compound; symmetry; case; method; remark; result; observed
SrCaMnRuO6; No. 4; -; r²SCAN+U; -; crystal density 5.44 g/cm^3; -
amorphous Ge26Te74; -; -; r²SCAN+rVV10; "a learned potential made the glass; this method failed its lab check; its conductivities tend to be low"; harmonic (Allen-Feldman) thermal conductivity at 600 K 0.129 W/mK; -
Au2GeS3; Cmc21; -; r²SCAN+rVV10; -; "ferroelectric switching barrier (upper bound) 102 meV/atom; polar well depth ΔE per atom (upper bound) 102 meV/atom; energy of the nonpolar reference structure relative to the polar phase 102 meV/atom"; -
C12H30Cl3CoN6; No. 148; -; r²SCAN+rVV10; -; "principal EFG component Vzz at the N site -4.67 ×10²¹ V/m²; ηQ(N) 0.54; magnitude of the N quadrupole coupling constant 2.31 MHz; maximum nitrogen nuclear quadrupole resonance (NQR) frequency 2.05 MHz; principal EFG component Vzz at the Co site -2.28 ×10²¹ V/m²; ηQ(Co) 0.00"; -
orthorhombic GeS2; -; -; r²SCAN+D4; -; "lattice constant a 11.759 Å; lattice constant b 22.551 Å; lattice parameter c 6.937 Å"; a = 11.66, b = 22.34, c = 6.86 Å (diffraction, on the paper's own axes)
Sr3Zn4Ge4; No. 71; -; r2SCAN; -; E_form -0.53 eV atom⁻¹; -
C9H10Br2O; P-1; -; r²SCAN+rVV10; -; V/N 10.8 Å^3/atom; volume = 11.26 Å³/atom (150 K, diffraction)
ε-MoO3; -; ε_biax = +1.5% in the (001) plane; GLLB-SC; -; theoretical band gap 3.95 eV; unstrained MoO3 (α): band gap = 3.0 eV (approximate, reported values vary from 2.7 to 3.2 eV)
NiCuSn2; No. 51; -; r2SCAN; -; "Ni 3d PDOS at EF (states/eV/Ni atom) 0.51; Cu 3d PDOS at EF (states/eV/Cu atom) 0.11; Sn 5s PDOS at EF (states/eV/Sn atom) 0.083; Sn 5p PDOS at EF (states/eV/Sn atom) 0.38"; -
MgCdTe2; R32; -; r²SCAN+rVV10; -; "crystal density 3.84 g/cm^3; decomposition energy ΔEd (compound minus competing phases) 151 meV/atom; energy of cohesion 2.66 eV atom⁻¹"; -
SnSi3; Pmma; -3% uniaxial strain along [001]; GFN1-xTB (tight binding); -; V/N 24.1 Å^3/atom; -
Ba2MnPtO6; No. 164; -; r²SCAN+U; -; "m*_DOS (electrons) 3.8 m_0; conduction band effective density of states Nc at 300 K 1.8e+20 per cm³; CB1–CB2 separation within the CBM spin channel 0.01 eV; hole effective mass 3.2 m_0; m*_DOS,h 7.2 m_0; valence-band effective DOS at 300 K 4.8e+20 per cm³"; -
Ni6InAs; No. 123; -; r2SCAN; -; "real dielectric function ε1(633 nm) -15; ε2 at 633 nm 21"; -
IrSF; No. 156; -; r²SCAN+rVV10 and r²SCAN; -; "Fröhlich α (holes) 0.850; Eb (hole polaron) 36 meV; hole polaron effective mass 1.2 m_0; average LO phonon energy 42 meV"; -
Mg10N; No. 166; -; r2SCAN; -; net spin moment 0.00 μB/atom; -
orthorhombic Ir3Si4(100) on cubic ZnSe(100); -; -; r²SCAN+rVV10; -; "d_min (film–substrate) 2.47 Å; interface dipole 0.30 eV"; -
Sr5AuZn4; P4/mmm; -; r2SCAN; -; "energy width ΔE of the hyperbolic window 0.00 eV; absorptive part ε2 of the interband dielectric function averaged from 800 to 2500 nm 25"; -
ZrN; P63/mmc; -; r2SCAN; -; E_form -1.89 eV atom⁻¹; ZrN (Fm-3m): formation enthalpy = -372 kJ/mol (298 K)
Ga2TeSe; No. 156; P3m1 ordering, 33% unlike pairs; MS1; -; theoretical band gap 0.58 eV; GaTe0.5Se0.5 (alloy, monoclinic, C2/m): band gap = 1.8 eV (nanostructure, photoluminescence)
Ga4Al2O9; No. 12; carriers: electrons; HSE06 with spin-orbit coupling where it matters, at 300 K; -; conduction-band DOS effective mass from HSE06 0.37 m_0; -
melanothallite (Cu2OCl2); -; -; r2SCAN; -; energy separation to the next valence band of the same spin 0.00 eV; -
2H-WSe2; P63/mmc; vacancy of Se next to a vacancy of W; HSE06; the host may rearrange around v_Se–v_W(-2); E_bind for (V_Se–V_W)′′ formed from V_Se^× + V_W′′ (positive if bound) 1.86 eV; -
RbZn2Br5; C2; -; HSE06; -; average electron effective mass 0.38 m_0; -
Ti5B6; No. 65; -; r2SCAN; -; "modulus of elasticity in shear 218 GPa; modulus of elasticity in tension 495 GPa"; -